{"formula": "interface of Ca₀.₅Pb₀.₅ZrO₃ with Ba₀.₅Sr₀.₅Zr₀.₇₅Hf₀.₂₅O₃ on a (001) Ba₀.₅Sr₀.₅Zr₀.₇₅Hf₀.₂₅O₃ substrate", "xc": "a dielectric-dependent hybrid + spin-orbit coupling", "valence band lineup (Ca₀.₅Pb₀.₅ZrO₃ measured from Ba₀.₅Sr₀.₅Zr₀.₇₅Hf₀.₂₅O₃) [eV]": 1.296, "theoretical band gap of Ca₀.₅Pb₀.₅ZrO₃ [eV]": 4.355, "theoretical band gap of Ba₀.₅Sr₀.₅Zr₀.₇₅Hf₀.₂₅O₃ [eV]": 5.609}
{"formula": "Ga₂BiSbS₈", "sg": "Cmmm, orthorhombic", "xc": "HSE06", "formation energy [eV/atom]": -0.05}
{"formula": "HfZrAsP", "sg": "P-6m2", "xc": "rSCAN", "density of states N(E) averaged over approximately EF ± 0.2 eV [states/eV per atom]": 0.255}
{"formula": "YSc₃O₆", "sg": "P2₁/m, monoclinic", "case": "electrons", "xc": "HSE06 + spin-orbit coupling", "peak relaxation-time-normalized power factor at room temperature [×10¹⁰ W/(m K² s)]": 4.4, "peak relaxation-time-normalized power factor at 600 K [×10¹⁰ W/(m K² s)]": 11, "peak relaxation-time-normalized power factor at 900 K [×10¹⁰ W/(m K² s)]": 17}
{"formula": "AgCuIn2Se4", "sg": "I-4", "xc": "r2SCAN+rVV10", "conduction-band density-of-states effective mass [m0]": 0.033, "effective density of states in the conduction band at room temperature [cm⁻³]": 1.5e+17, "energy separation between the two lowest conduction bands [eV]": 2.15, "hole effective mass [m0]": 0.78, "hole density-of-states effective mass [m0]": 1.1, "VB effective density of states at room temperature [cm⁻³]": 3e+19}
{"formula": "A15 Nb₃Sn", "sg": "Pm-3n, cubic", "experiment": "volume 18.42 Å³/atom (diffraction)", "xc": "r²SCAN", "V/N [Å^3/atom]": 18.6}
{"formula": "La₅IrAu₂N", "sg": "Cmc2₁, orthorhombic", "xc": "r²SCAN", "average net Bader charge per La atom [e]": 1.43, "average net Bader charge per Ir atom [e]": -1.91, "average net Bader charge per Au atom [e]": -1.76, "average net Bader charge per N atom [e]": -1.73}
{"formula": "ordered Mg₀.₅Zn₀.₅SnAs₂", "sg": "I-4, tetragonal", "case": "Mg_Sn center, 2d position, fractional coordinates 0, 0.5, 0.75", "xc": "r2SCAN+rVV10 with HSE06 band edges", "remark": "further charges may be stable", "E(-/2-) - E_VBM [eV]": 0.32, "E_CBM - E(-/2-) [eV]": 0.65}
{"formula": "Fm-3m SrO(100) with a Fm-3m SrSe(100) overlayer", "xc": "r2SCAN+rVV10 with HSE06 band edges", "valence band lineup (SrSe measured from SrO) [eV]": 0.734, "conduction band lineup (SrSe measured from SrO) [eV]": -1.10}
{"formula": "Cs2MnV2O6Br2", "sg": "Cmm2", "xc": "r2SCAN+U", "distance between the nearest vanadium and oxygen atoms [angstrom]": 1.62, "distance between the nearest manganese and oxygen atoms [angstrom]": 2.03, "distance between the nearest manganese and bromine atoms [angstrom]": 2.64, "distance between the nearest cesium and oxygen atoms [angstrom]": 3.19}
{"formula": "BeCdSSe", "sg": "Pmc2₁, orthorhombic", "xc": "r²SCAN", "V/N [Å^3/atom]": 20.8}
{"formula": "Ga₃AlBAs₅", "sg": "Imm2, orthorhombic", "xc": "PET-OMAD-S (machine-learned potential)", "Voigt–Reuss–Hill shear modulus [GPa]": 43.91, "modulus of elasticity (Hill average) [GPa]": 110.1, "VRH Poisson's ratio": 0.254, "theoretical Vickers hardness (Hv, empirical model) [GPa]": 6.631, "polycrystalline longitudinal elastic wave velocity vl [km s⁻¹]": 5.169, "transverse elastic wave velocity in the polycrystal [km s⁻¹]": 2.970}
{"formula": "Tutton's salt Rb₂Ni(SO₄)₂·6H₂O", "xc": "r2SCAN+U", "magnetic moment [Bohr magnetons per atom]": 0.06}
{"formula": "Rb₂KMn₂F₇", "sg": "I4/mmm, tetragonal", "xc": "r2SCAN+U", "electron effective mass [m0]": 0.52}
{"formula": "C₁₅H₁₅N₃O₃S", "sg": "P-1, triclinic", "xc": "r2SCAN+rVV10", "energy above the hull (EAH) [meV/atom]": 220, "cohesive energy [eV/atom]": 4.95, "density [g cm⁻³]": 1.48}
{"formula": "C₇H₅IO", "sg": "P2₁/c, monoclinic", "xc": "r2SCAN+rVV10", "EFG tensor eigenvalue Vzz for O [×10²¹ V/m²]": -16.9, "asymmetry parameter of the electric field gradient at O": 0.29, "modulus of the oxygen nuclear quadrupole coupling e²Qq/h [MHz]": 10.5, "position of the highest-frequency peak in the oxygen NQR spectrum [MHz]": 3.09, "EFG tensor eigenvalue Vzz for I [×10²¹ V/m²]": 107, "asymmetry parameter of the electric field gradient at I": 0.14}
{"formula": "TlPd₂F₅", "sg": "Imma, orthorhombic", "xc": "r²SCAN", "formation energy [eV/atom]": -1.57}
{"formula": "Mn2ZrGe4O12", "sg": "P4/nbm", "xc": "r2SCAN+U", "remark": "without LO-TO splitting", "ω_max(Γ) [1/cm]": 848}
{"formula": "Hf₂CoCu₃Al₂", "sg": "P3m1, trigonal", "case": "Ni_Cu center (next to 3 Al, 3 Co, 1 Cu and 4 Hf), 1-in-12 replacement", "xc": "HSE06", "substitutional energy [eV]": -0.82}
{"formula": "Cs₂TiF₂I₄", "sg": "C2/m, monoclinic", "case": "with the lattice vectors of Cs₂TiF₂Br₄", "xc": "HSE06", "onset energy of strong light absorption (abs. coeff. 10/μm) [eV]": 1.824, "589 nm reflectivity [%]": 13.45, "refractive index at 589 nm": 1.902, "extinction coefficient κ (λ = 589 nm)": 0.607, "refractive index at 193 nm": 2.014, "extinction coefficient κ (λ = 193 nm)": 0.275}
{"formula": "VPdSb", "sg": "F-43m", "case": "at 2.5 GPa", "xc": "r²SCAN", "remark": "doubtful: the result may have an error that comes from the set-up or the analysis", "lowest ω_opt(Γ) (< 0 if imaginary) [1/cm]": -175.1}
{"formula": "KLiTiI₆", "sg": "P312, trigonal", "xc": "r2SCAN+rVV10", "V/N [Å^3/atom]": 38.4}
{"formula": "BaYCuS₃", "sg": "Cmcm, orthorhombic", "xc": "r²SCAN", "density [g cm⁻³]": 4.61, "formation energy ΔEcp relative to the most competing phases [meV/atom]": -59, "cohesive energy [eV/atom]": 5.14}
{"formula": "SrGa₂Se₄", "sg": "I422, tetragonal", "xc": "r2SCAN+rVV10", "distance between the nearest gallium and selenium atoms [angstrom]": 2.42, "distance between the nearest strontium and selenium atoms [angstrom]": 3.26}